DFT results

formula  space group  system  functional  volume [Å³ per atom]  measured
Tl2Sr2CuO6  I4/mmm  -  r2SCAN meta-GGA  15  -
hcp Lu  -  -  DFT (PBEsol)  28  volume 29.50 Å³/atom (diffraction)
kesterite-type Cu2ZnGeSe4  -  -  r²SCAN+rVV10  21  Cu2ZnGeSe4 (I-42m): volume 21.73 Å³/atom (diffraction)
BN  F-43m  -  DFT (PBEsol)  6  volume 5.91 Å³/atom (diffraction)
SrV2(P2)(PO4)2  C2/m  -  r²SCAN+U  16  -
TiCu  Amm2  -1% uniaxial strain along [100]  r2SCAN meta-GGA  14  unstrained TiCu (P4/mmm): volume 14.08 Å³/atom (diffraction)
omega-Ti  -  ε_[1-100] = -1%, uniaxial  EAM (force field)  18  unstrained Ti (P63/mmc): volume 17.66 Å³/atom (diffraction)
Al  -  -  PET-OMAD-S (machine-learned potential)  16  volume 16.60 Å³/atom (diffraction)
NiFe5O8  R-3m  -  r²SCAN+U  11  -
La3AlC  Pm-3m  -  r2SCAN meta-GGA  28  -
KSbO2  C2/c  -  r²SCAN+rVV10  18  -
cassiterite (SnO2)  -  (001)-plane biaxial strain: -0.75%  TPSS  12  unstrained SnO2 (P42/mnm): volume 11.92 Å³/atom (diffraction)
BeSO4  I-4  -  DFT (PBEsol)  12  volume 11.59 Å³/atom (diffraction)
IrPt2Zn5  Pnma  -  r²SCAN+rVV10  14  -
CaMgNi3Si  R3m  -  DFT (PBE)  15  -
Pd2AuSbSn  P3m1  -  r2SCAN meta-GGA  20  -
Bi2TeS2  R-3m  -  r²SCAN+D3  29  -
CsAgC4Cl2  P21/m  -  r²SCAN+rVV10  19  -
rock-salt MgSe  -  -  DFT (PBEsol)  20  -
CaCu2P2  C2/m  ISPIN = 1  r2SCAN meta-GGA  16  -
CoIBr  P3m1  -  r²SCAN+U+rVV10  28  -
V2FeH6  Fm-3m  -  r2SCAN meta-GGA  6  -
CsCoF3  R-3m  -  r2SCAN meta-GGA  17  volume 16.69 Å³/atom (diffraction)
Mg3TeF4  P-4m2  -  r²SCAN+rVV10  17  -